Simulation summary

YCuTe₂ [#186] by derived from a calculation of effective masses (r2SCAN on HSE06+D3's structure, without spin-orbit coupling) => r2SCAN contrast between electron and hole directions 4.4
VCoSi, (110) film, about 12 Å thick (on the ordered crystal's own axes), with Ga for the outermost Si by PBE => net magnetization 0.2 Bohr magnetons per atom
HfTa₂V₆ [#141] by PBE => net magnetization 0.0 Bohr magnetons per atom
Ba2Be2SnO6 [R-3m] by HSE06 => computed lowest direct bandgap 4.77 eV, D_calc 5.82 g/cm3, E_hull (compound itself excluded from the hull) 46 meV atom⁻¹
silver(I) iodide [#156] by HSEsol => computed lowest direct bandgap 1.43 eV, D_calc 5.93 g/cm3, E_hull (compound itself excluded from the hull) 41 meV atom⁻¹ [expt.: AgI (P63mc): band gap 2.8 eV; AgI (phase not stated): density 5.71 g/cm³ (298 K)]
WMoIrAg [#25] by PBEsol => average DOS within approximately ±0.2 eV of the Fermi level 0.684 states/eV per atom, average Fermi velocity 3.922 10⁵ m/s, isotropic shear modulus μ (Hill approximation) 127.2 GPa, VRH Young's modulus 331.7 GPa, orientationally averaged unscreened plasma frequency 4.751 eV, directionally averaged resistivity–mean free path product 9.819 10⁻¹⁶ Ω m²
Mn₂NI [#166] by r²SCAN => V/N 17 A^3/atom
2H-tantalum(IV) sulfide, two-dimensional structure, 4-layer-thick film by PBE+D3(BJ) => cleavage energy E_cl 0.5 J m⁻²
BiTaNF₅ [#11] by HSE06 => computed band gap 4.0 eV
sphalerite zinc telluride by revPBE => directional harmonic mean hole mass ⟨1/m_h*⟩⁻¹ 0.201 m0 [expt.: hole mass 0.6 m_e (zincblende)]
strontium nitride bromide [#166] by PET-OMAD-S (machine-learned potential) => isotropic shear modulus μ (Hill approximation) 29.02 GPa, VRH Young's modulus 72.46 GPa, VRH Poisson's ratio 0.248, polycrystalline longitudinal sound velocity 4.292 km s⁻¹, aggregate shear-wave velocity V_S 2.483 km s⁻¹, Debye characteristic temperature from elastic data 285.5 K
Ca in a 4 nm thick Ga₂₄In₁₂N₃₆ layer by VASP (HSE06 on PBE+U geometries) => trap energy measured from the top of the valence band 0.4976 eV, activation energy for electron capture 0.577 eV, log10 of the SRH recombination lifetime -3.87 s, log₁₀ of the internal quantum efficiency η_i at J = 10 A/cm² 1.89 %
rhombohedral chromium(III) bromide, two-dimensional structure, 1 layer thick by r2SCAN+rVV10 => cleavage energy E_cl 0.2 J m⁻²
HfPt2 [I4/mmm] by r2SCAN, from the optical spectrum => intraband plasma energy ħω_p 4.84 eV
GaHTe [#36] by HSE06 with spin-orbit coupling => HSE06 spin splitting at the conduction band minimum 25 meV, HSE06 band gap including spin-orbit coupling 2.83 eV, HSE06 spin-splitting energy ΔE at the VBM 0.000 meV, Rashba spin-orbit coupling parameter at the top of the valence band in HSE06 0.02 eV Å, direct–fundamental bandgap difference ΔE_g in HSE06 with SOC 0.30 eV, HSE06 VBM valley splitting 0.000 meV
Li4Mg3In4Cl14 [Cmmm] by the Bethe-Salpeter equation (on r2SCAN's bands) => Bethe-Salpeter binding energy E_b of the first singlet exciton 0.483 eV, energy offset ΔE of the lowest optically bright exciton from the lowest singlet state 0.000 meV, energy difference ΔE between the first non-dark singlet state and the lowest singlet state 0.000 meV, total oscillator strength per unit volume of the lowest-energy bright exciton 0.85 per nm³, f_osc (first bright exciton, optimal polarization) 2.6 per nm³, exciton singlet–triplet splitting 1045.5 meV
half-Heusler ScPtSb [#216] by HSE06+D3 => net magnetization 0.0 Bohr magnetons per atom
MgZrF6 [Fm-3m] by HSE06 => computed band gap 9.2 eV
Be3TiN3 [P-6m2] by r2SCAN+rVV10 (remark: the magnetic order is undecided) => net magnetization 0.1 Bohr magnetons per atom
HfSnSe₄ [#12], two-dimensional structure, 2-layer-thick film by PBE+D3(BJ) => cleavage energy E_cl 0.4 J m⁻²
Na₄CuMn₅O₁₀ [#2] by r²SCAN => formation energy -1.9 eV atom⁻¹
Hf₃RuB₄ [#47] by r²SCAN => formation energy -1.0 eV atom⁻¹
Cs3RbO2 [R-3m] by r2SCAN+rVV10 => D_calc 4.60 g/cm3, E_hull (compound itself excluded from the hull) 16 meV atom⁻¹, cohesive energy 2.64 eV atom⁻¹
RbBeNbO₄ [#4] by r²SCAN => static k value 8
FeAu(CN)3 [P21/m], double counting: following, kelvin: 600 by PBEsol+DMFT at 600 K, paramagnetic => DMFT-calculated electronic gap of the paramagnet 0.8 eV, largest long-lived local moment of the paramagnet along a single axis from dynamical mean-field theory 3.7 μB, largest DMFT instantaneous on-site magnetic moment (z component) 3.74 μB
beta-antimony tribromide by r2SCAN+D4 => D_calc 4.35 g/cm3, E_hull (compound itself excluded from the hull) -257 meV atom⁻¹ [expt.: SbBr3 (phase not stated): density 4.35 g/cm³ (298 K)]
TiSi₃C₄ [#115], under biaxial strain of +1% in the (001) plane by LDA => directional harmonic mean hole mass ⟨1/m_h*⟩⁻¹ 0.688 m0
PdPtSi₂ [#11], -1% [010] uniaxial strain by PBEsol => energy relative to the unstrained structure 0.617 meV atom⁻¹, σ (uniaxial, tension positive) -1.107 GPa
rock-salt niobium monocarbide by PBEsol => average DOS within approximately ±0.4 eV of the Fermi level 0.361 states/eV per atom, orientationally averaged unscreened plasma frequency 7.575 eV, directionally averaged resistivity–mean free path product 7.088 10⁻¹⁶ Ω m²
Cs2PtIrO4 [Amm2] by r²SCAN => formation energy -1.1 eV atom⁻¹
Hg2UO4 [P2/m] by r2SCAN+D4 => D_calc 9.26 g/cm3, E_hull (compound itself excluded from the hull) -12 meV atom⁻¹
ZnInPS [#160] by a calculation of effective masses (r2SCAN on HSE06's structure, without spin-orbit coupling) => direction-averaged hole mass 0.48 m0, DOS effective mass of electrons m_de 0.15 m0, electron effective mass in the lightest direction 0.15 m0, maximum directional electron effective mass 0.16 m0, energy separation to the next conduction band at the CBM 1.26 eV, hole DOS mass 1.19 m0